Simulation summary

Q: What does r²SCAN+rVV10 give for UON (R-3m)?
A: The density is 11.80 g cm⁻³, the formation energy ΔEcp relative to the most competing phases is 13 meV/atom and the crystal binding energy relative to isolated atoms is 7.20 eV/atom.

Task: estimate the PBE result for LuGaAlN3 (Imm2).
Answer: hole effective mass (harmonic mean over directions) 0.413 mₑ

Q: What does r2SCAN give for Na7Sn2I11 (C2/m) (gap: HSE06, wavelength: 589, thickness: 500)?
A: The calculated Kane energy at the minimum direct band gap is 3.92 eV.

Task: estimate the HSE06 result for MgCAs2 (I-42d).
Answer: total magnetic moment per atom 0.0 μ_B/atom

Task: estimate the r2SCAN result for lautite (CuAsS) (Pnma).
Answer: total magnetic moment per atom 0.0 μ_B/atom

Task: estimate the r2SCAN result for Li2PbSn2 (Cmmm).
Answer: width of the photon-energy interval showing hyperbolic behaviour 0.00 eV, CIELAB chroma C*ab 2, lightness L* 92, CIELAB red–green component -1, b* value -1 and plasma energy (minimum over polarisation directions) 5.34 eV

Task: estimate the r²SCAN+D4 result for a sheet of CdCl2 (R-3m) (3 layers).
Answer: cleavage energy 0.2 J m⁻²

Q: What does PW91 give for hcp cadmium metal (P6_3/mmc) (remark: doubtful: the k-mesh, or the interpolation on it, may be too coarse)?
A: The density of states N(E) averaged over approximately EF ± 0.2 eV is 0.288 states/eV per atom, the Fermi-surface average of vF is 11.75 10⁵ m/s, the intraband plasma frequency ωp (isotropic average) is 8.216 eV, the basal-plane Drude plasma energy ħω_p is 7.702 eV, the c-axis Drude plasma frequency is 9.159 eV and the orientationally averaged ρλ figure of merit is 10.48 10⁻¹⁶ Ω m².

Task: estimate the r²SCAN+rVV10 result for CaTiN2 (I-42d).
Answer: density 3.41 g cm⁻³, formation energy ΔEcp relative to the most competing phases 89 meV/atom and crystal binding energy relative to isolated atoms 5.79 eV/atom

Task: estimate the revPBE+D3(BJ) result for CaAlSiH (P3m1) (-1% (0001) biaxial strain).
Answer: electron band mass 0.37 mₑ

Q: What does LDA give for LiScIrAs (F-43m)?
A: The density is 9.30 g cm⁻³ and the electronic density of states at the Fermi level N(EF) is 0.02 per eV per atom.

Q: What does HSE06, on the structure from r²SCAN give for monazite lanthanum orthophosphate?
A: The ε∞ (HSE06) is 3.18.

Q: What does HSE06 give for SrZnGeO4 (I-4)?
A: The calculated smallest valence-to-conduction band separation at the same k-point is 4.77 eV.

Task: estimate the HSE06 result for CuBeP (P63mc).
Answer: cell volume per atom 13 Å^3/atom

Task: estimate the PBEsol with the coupling to phonons result for Sc2TaWC4 (R-3m).
Answer: electronic heat capacity coefficient γel 11.34 mJ/(mol K²)

Q: What does r2SCAN give for RhH (F-43m)?
A: The largest site-resolved magnetic moment is 0.50 μB, the magnetization is 0.44 T, the absolute value of the spin polarization at EF is 62 % and the energy gain of the FM state over the most stable alternative spin configuration is 39.4 meV per magnetic atom.

Q: What does MACE-MPA-0 (machine-learned potential) give for Hf2TeSe3 (P3m1) (remark: doubtful: it includes the strain energy of another functional's geometry)?
A: The mixing energy relative to HfSe2 and HfTe2 in the P-3m1 structure is 4.004 meV/atom.

Task: estimate the r²SCAN+rVV10 result for Na2Ni3As3 (P-6m2).
Answer: cell volume per atom 18 Å^3/atom

Task: estimate the r2SCAN result for Li8Pb2Bi (R-3m).
Answer: cell volume per atom 19 Å^3/atom

Task: estimate the PBEsol result for S substituting for P in Al2PAs (R3m) (1 in 7).
Answer: ΔE_sub 0.3 eV

Task: estimate the PBE result for YNi2Si2 (I4/mmm).
Answer: bulk modulus K 137 GPa

Q: What does PBE give for SrBeS2 (I-42d)?
A: The density is 3.27 g cm⁻³, the formation energy ΔEcp relative to the most competing phases is 157 meV/atom and the crystal binding energy relative to isolated atoms is 4.33 eV/atom.

Experiment gives Pd2B (Pnnm) a volume of 12.47 Å³/atom (diffraction).
Task: estimate the r2SCAN result for Pd2B (Pnnm).
Answer: cell volume per atom 13 Å^3/atom

Q: What does the RPA on formation and cohesion (on PBEsol's orbitals) give for KHgAs (P6_3/mmc)?
A: The RPA cohesive energy is 1.72 eV/atom.